Simulation summary

| Compound | Space group | Case | expt. | Method | Remark | Result |
|---|---|---|---|---|---|---|
| hcp cadmium metal | - | - | - | r²SCAN | - | electronic density of states near the Fermi level (within about 0.2 eV) 0.205 states/eV per atom; Fermi velocity averaged over the Fermi surface 15.02 10⁵ m/s |
| AgCuS (copper silver sulfide) | P212121, No. 19 | - | AgCuS (Pmc21): volume = 17.58 Å³/atom (13 K, diffraction) | the learned potential PET-MAD, at its own relaxed structure and not DFT's | - | atomic volume predicted by a machine-learning interatomic potential 17.34 A^3/atom; energy of formation ΔEf from a machine-learned interatomic potential -0.150 eV atom⁻¹; energy relative to competing phases (MLIP) 33 meV atom⁻¹ |
| scheelite-type sodium rhenate(VII) | - | - | density = 5.39 g/cm³ (298 K) | optB86b-vdW | - | calculated density 5.44 g/cc; formation energy with respect to competing phases -181 meV atom⁻¹ |
| Zn2Al5 | C2/m | under +1.5% of biaxial strain in the (001) plane ({311} on the underlying cubic axes) | - | GGA-PBE | - | electronic density of states near the Fermi level (within about 0.4 eV) 0.373 states/eV per atom |
| Li2Lu2ON2 | R-3m, No. 166 | - | - | r²SCAN | - | calculated density 8.46 g/cc; formation energy with respect to competing phases 112 meV atom⁻¹; cohesive energy Ec 5.38 eV atom⁻¹ |
| Nb2Si2C3 | I4/mmm, No. 139 | - | - | r²SCAN | - | theoretical band gap Eg 0.00 eV |
| HfZrS4 | - | sheet | - | GGA-PBEsol | - | theoretical band gap Eg 1.01 eV |
| Hg3AsS4Cl | P63mc, No. 186 | temperature: 300, bands: hse06, carriers: electrons, doping: 19 | - | strained cells' levels (r²SCAN, without spin-orbit coupling) | - | electron deformation potential 3.6 eV |
| LaSb2Te | Cmcm, No. 63 | - | - | r²SCAN+rVV10 | - | cell volume per atom 31.5 A^3/atom |
| NaB3CN2 | Cmcm, No. 63 | - | - | r²SCAN | - | shear modulus 73 GPa; Young's modulus (Y) 179 GPa |
| zinc-blende cadmium(II) selenide | F-43m, No. 216 | - | CdSe (P63mc): Poisson's ratio = 0.37, longitudinal speed of sound = 3.68 km/s (polycrystal, 295 K, ultrasonic pulse-echo), transverse speed of sound = 1.54 km/s (300 K), Debye temperature = 180 K | GGA-PBEsol | - | Poisson's ratio (Hill) 0.365; polycrystalline longitudinal sound velocity 3.611 km/s; isotropic aggregate VS 1.666 km/s; elastic Debye temperature θD 183.5 K |
| LiSiP | Cmcm, No. 63 | - | - | HSEsol | - | magnetic moment per atom 0.00 μ_B/atom |
| ZrVN2 | R-3m, No. 166 | - | - | PET-OMAD-S (machine-learned potential) | - | cell volume per atom 10.1 A^3/atom |
| Sr2HfSnO6 | P4/mmm, No. 123 | - | - | vdW-DF-cx | - | theoretical direct band gap 2.959 eV |
| fluorite calcium difluoride | - | -0.5% biaxial strain in the (001) plane | unstrained CaF2 (fluorite, Fm-3m): highest zone-centre phonon = 320 cm⁻¹ (Raman spectroscopy) | GGA-PBEsol | without LO-TO splitting | highest Γ-point phonon frequency 326 cm^-1 |
| GeSiC2 | P-6m2 | -3% uniaxial strain along [1-100] | - | PBE+D3(BJ) | - | electron effective mass m* 0.45 m₀ |
| SrO2 (strontium dioxide) | I4/mmm, No. 139 | - | - | r²SCAN | - | magnetic moment per atom 0.00 μ_B/atom |
| delafossite LaCuO2 | - | - | - | PET-OMAD-S (machine-learned potential) | - | lowest zone-centre optic mode frequency (negative when imaginary) 101.0 cm^-1 |
| InAuO | Cmme, No. 67 | at 9 GPa | - | PBE+D3 | - | cell volume per atom 17.4 A^3/atom |
| HfTiH3 | R3m, No. 160 | - | - | GGA-PBEsol | - | cell volume per atom 9.2 A^3/atom |
| infinite-layer SrFeO2 | P4/mmm | - | - | r²SCAN | - | vertical energy spacing from the valence band edge to the next band below 0.89 eV |
| KAg(NO3)2 (silver potassium nitrate) | R-3, No. 148 | - | KAg(NO3)2 (phase not stated): density = 3.219 g/cm³ (monoclinic) | r²SCAN+rVV10 | - | calculated density 3.13 g/cc; cohesive energy Ec 3.77 eV atom⁻¹ |
| NaZnGe | P4/nmm, No. 129 | - | - | GGA-PBEsol | - | lowest zone-centre optic mode frequency (negative when imaginary) 86.61 cm^-1; ρph(300 K) in the ab plane 14.02 μΩ cm; phonon-limited resistivity along the c axis at 300 K 73.11 μΩ cm; electron-phonon coupling constant λ 0.433; electronic MFP λe (T = 300 K) 9.632 nm |
| NbCO4 | Cmm2, No. 35 | - | - | r²SCAN, of the electrons alone | - | birefringence 0.182; RI 1.930 |
| GaPO4 (gallium orthophosphate) | P21/c, No. 14 | - | GaPO4 (trigonal, P3121): density = 3.567 g/cm³ | GGA-PBE | - | calculated density 5.15 g/cc; formation energy with respect to competing phases 365 meV atom⁻¹; cohesive energy Ec 4.84 eV atom⁻¹ |
| RbCrH2O | Ama2, No. 40 | - | - | HSE | - | heat of formation -0.86 eV atom⁻¹ |
| BaSrTi2O6 | Fm-3m | - | - | GGA-PBEsol | doubtful: the cell and its end members may not have kept one structure | energy relative to the composition-weighted average of SrTiO3 and BaTiO3 in their I4/mcm forms 6.226 meV atom⁻¹ |
| PbGe2S4 | Ama2, No. 40 | - | - | r²SCAN, of the electrons alone, at long wavelengths | - | birefringence 0.227; RI 2.814 |
| SrMg2N2 | P-3m1, No. 164 | -0.8% uniaxial strain along [11-20] | - | GGA-PBEsol | - | elastic strain energy 0.510 meV atom⁻¹; uniaxial stress (tension positive) -1.369 GPa |
| NaBSe3 | Cc | - | - | r²SCAN+rVV10 | - | calculated density 3.82 g/cc; formation energy with respect to competing phases 33 meV atom⁻¹; cohesive energy Ec 3.62 eV atom⁻¹ |
| elemental silicon-II | - | - | Si (Fd-3m): longitudinal speed of sound = 9050 m/s (average value), transverse speed of sound = 5.84 km/s (approximate); Si (amorphous): Poisson's ratio = 0.22 (298 K) | r²SCAN | - | elastic stiffness coefficient c13 70.92 GPa; elastic stiffness coefficient c33 171.4 GPa; elastic stiffness coefficient c44 67.15 GPa; Poisson's ratio (Hill) 0.278; polycrystalline longitudinal sound velocity 7.860 km/s; isotropic aggregate VS 4.359 km/s |
| LiZnP (lithium zinc phosphide) | F-43m, No. 216 | -1% uniaxial strain along [001] | - | GW (G0W0@PBEsol) | - | theoretical direct band gap 2.371 eV |